Simulation summary

r²SCAN+rVV10 predicts that triclinic C16H20FNO2 (#1) has a theoretical bandgap energy of 4.30 eV. In experiments on ThNCl (P4/nmm), the band gap is 3.79 eV (UV-vis diffuse reflectance). r²SCAN+SOC predicts that ThNCl (R-3m) has a theoretical bandgap energy of 2.32 eV. HSE gives a disordered solid solution of VxTi1−xO2 (x = 0.75) (#51) (remark: The cell didn't keep the structure that is given, since the atoms of one kind of site moved 0.11 Å together, so its values are those of a distorted form) a theoretical bandgap energy of 1.98 eV. GW (G₀W₀@HSE06) gives tetragonal CdTe2Zn (#122) a theoretical bandgap energy of 2.15 eV. GGA-PBEsol gives trigonal O2SSc2 (#164) (ε_[0001] = -1.5%, uniaxial) a theoretical bandgap energy of 2.04 eV. HSE gives triclinic C14H14N2O4S (#2) a theoretical bandgap energy of 2.78 eV. As measured, Ni2SnTi (Fm-3m) has a band gap of 0 eV (Heusler, a metal, no gap). r²SCAN gives cubic Ni2SnTi (#225) a theoretical bandgap energy of 0.00 eV. HSE gives orthorhombic MnS5Sr2Zr (#36) a theoretical bandgap energy of 1.73 eV. Experiment gives Ca3O6W (P21/c) at ambient pressure a band gap of 3.6 eV (powder, diffuse reflectance). mTASK gives monoclinic Ca3O6W (#14) (1.5 GPa) a theoretical bandgap energy of 4.39 eV. HSE predicts that cubic GaLuOSc6 (#216) (cell parameters taken from Y6LuGaO) has a theoretical bandgap energy of 0.00 eV. LDA predicts that monoclinic Al5AsSb4 (#8) has a theoretical bandgap energy of 1.06 eV. HSE predicts that hexagonal GeN3Sc4 (#194) has a theoretical bandgap energy of 0.00 eV. revTPSS gives orthorhombic MnNb5 (#65) a theoretical bandgap energy of 0.00 eV. HSE predicts that monoclinic GePd2Sr2 (#15) has a theoretical bandgap energy of 0.00 eV. HISS predicts that tetragonal CsO4Rb2Re (#82) has a theoretical bandgap energy of 3.97 eV. HSE predicts that monoclinic CoGe2MgO6 (#14) has a theoretical bandgap energy of 3.31 eV.